sinoite (Si2ON2), temperature: 300; self-consistent phonons (a learned potential corrected by r²SCAN+rVV10, on DFT's structure as the potential relaxed it when warm); SCPH lowest static phonon frequency of the superlattice at room temperature with an interatomic potential corrected to the r2SCAN level 72 1/cm; static frequency of the softest cell-doubling mode at room temperature (SCPH, r2SCAN-corrected potential) 84 1/cm; lowest static optical phonon frequency at Γ (SCPH, r²SCAN-corrected potential, 300 K) 185 1/cm; static frequency of the lowest zone-center optical phonon, if polar, at room temperature (SCPH, r2SCAN-corrected potential) 185 1/cm; anharmonicity measure σ including zero-point motion at room temperature from SCPH with an r2SCAN-corrected potential 0.17; SCPH atomic volume at room temperature using an r2SCAN-corrected potential 11.86 Å^3/atom [expt.: volume 11.70 Å³/atom (diffraction)]